Compound, Space group, Case, Method, Remark, Result, experimental value
CaB5O8(OH)·H2O, P21/c, Li on the Ca site (LiCa), r2SCAN+rVV10 with HSE06 band edges, further charges may be stable, zero phonon line (electron capture at charge 0) 5.33 eV; relaxation energy (electron capture at charge 0) 3.25 eV; mean phonon energy (electron capture at charge 0) 80 meV; lower bound on the Huang Rhys factor (electron capture at charge 0) 40.6; classical barrier to nonradiative capture (electron capture at charge 0) 0.33 eV; emission peak if radiative (electron capture at charge 0) 2.08 eV, -
BaFe2Se4O12, P2/c, -, r2SCAN+U, -, calculated least direct gap 2.59 eV, -
indium gold antimonide In2Au3Sb5, R3m, -, MS-PBEl, doubtful: it includes the strain energy of another functional's geometry, formation energy 0.03 eV per atom, -
wurtzite ZnO, -, -, r²SCAN, signs depend on the cell's orientation, second-harmonic coefficient (d33) -23.2 pm/V; second-harmonic coefficient (d31) 9.32 pm/V, -
Ba2Zn intermetallic, I4/mmm, -, r2SCAN+rVV10, -, colour CIELAB (L*) 78; colour CIELAB (a*) 0.00; colour CIELAB (b*) 10; colour CIELAB (C*) 10, -
calcium magnesium tungsten nitride CaMg2WN4, Pmn21, electron transport, HSE06 with spin–orbit coupling, -, highest power factor over relaxation time (300 K) 7.2 ×10¹⁰ W/(m K² s); highest power factor over relaxation time (600 K) 21 ×10¹⁰ W/(m K² s); highest power factor over relaxation time (900 K) 32 ×10¹⁰ W/(m K² s), -
CuSiF6·4H2O, P21/c, -, r2SCAN+rVV10, -, site moments (Cu) 0.75 μB, -
ordered In0.5Al0.5P, R3m, "+3% biaxial strain in the (11-20) plane, other dimensions held", r²SCAN, without LO-TO splitting, highest zone-center phonon frequency 413 cm⁻¹, -
Li4HI5, Cm, -, r2SCAN+rVV10, -, energy above hull 36 meV/atom; cohesive energy 2.67 eV/atom; density 3.53 g/cm³; formation energy with spin-orbit coupling -1.042 eV/atom, -
CsSeCN, Pnma, -, r2SCAN+rVV10, -, formation energy -0.48 eV per atom, -
barium mercury oxide Ba2HgO3, R-3m, -, r²SCAN, -, electron density of states mass 3.3 m_e; effective density of conduction states at 300 K 1.5e+20 per cm³; distance to the next conduction band 1.00 eV; hole mass 3.4 m_e; hole density of states mass 7.9 m_e; effective density of valence states at 300 K 5.6e+20 per cm³, -
scandium carbide Sc3C4, P4/mnc, at 300 K, r²SCAN, -, cubic forces at classical thermal displacements percent of harmonic 15; four phonon percent of heat carrying phonons scattering 5; tunnelling percent of conductivity 8, -
"amorphous Ge–Sb–Te–Se (19 at.% Ge, 5 at.% Sb, 66.9 at.% Te and 9.1 at.% Se)", -, -, a learned potential, -, density 5.328 g/cm³; number density 28.541 atoms/nm³; mean coordination 2.625, -
calcium bismuth telluride CaBi2Te4, R-3m, -, HSE06, -, calculated band gap 1.57 eV, -
YGa2, P6/mmm, -, vdW-DF3-opt2, -, formation energy -0.69 eV per atom, "formation enthalpy = -204.3 kJ/mol (powder, high-temperature direct synthesis calorimetry)"
chalcopyrite CuBS2 (110) surface, -, slab: large, the study of adsorption in HSE06+D4 (starting from r2SCAN's structures), -, adsorption energy of CO by HSE06+D4 -0.69 eV, -
In2TeSe4, I4/m, native Te interstitial (Te_i), r2SCAN+rVV10 with HSE06 band edges, -, unpaired electrons (charge +4) 0.00; unpaired electrons (charge +3) 1; unpaired electrons (charge +2) 0.00; unpaired electrons (charge 0) 0.00; unpaired electrons (charge -2) 0.00, -
ottemannite Sn2S3, Pnma, -, r²SCAN, -, band edge's slope at 300 K (conduction edge at a fixed lattice) -0.31 meV/K; band edge's zero point shift (conduction edge at a fixed lattice) -79 meV; band edge's shift at 300 K (conduction edge at a fixed lattice) -138 meV, -
indium aluminum selenide InAlSe3, Cm, -, r2SCAN+rVV10, -, volume 26.8 Å³ per atom, -
BaLaAu4 intermetallic, P6/mmm, -, r²SCAN, -, shear modulus 13.5 GPa; Young's modulus 37.8 GPa; Poisson ratio 0.40; density 11.1 g/cm³; hydrostatic bulk modulus 56.0 GPa; universal anisotropy index 1.4, -
indium protactinium bromide In2PaBr6, P21/c, -, r2SCAN+rVV10, -, "sizes of spin moments (with spin-orbit coupling, Pa) 0.89 μB; net spin moment (with spin-orbit coupling) 0.94 μB per formula unit", -
Ga2Al3N5, I4/mmm, +2.4% shear strain between [110] and [001], GGA-PBEsol, -, lowest optical phonon at the zone centre (negative if imaginary) 136.4 cm⁻¹; mean lattice thermal conductivity at 300 K 22.18 W/(m K); lattice thermal conductivity across the c axis at 300 K 24.35 W/(m K); mean lattice thermal conductivity at 300 K with a single isotope of each element 22.29 W/(m K), -
ordered AgBr0.75Cl0.25, Pmmn, -, r2SCAN+rVV10 shifted to the HSE06 gap, -, calculated onset above band gap 0.29 eV; onset of direct absorption at 10 per μm 4.36 eV; direct absorption at 589 nm 0.00 per μm; efficiency of an ideal solar cell 0.5 μm thick by direct absorption 7.6 %, -
Sr3CaCu4O8, Pmmm, "(111) surface, ending in half a plane of SrO over CuO, SrO, CuO and CaO", r²SCAN, -, surface energy 1.14 J/m², -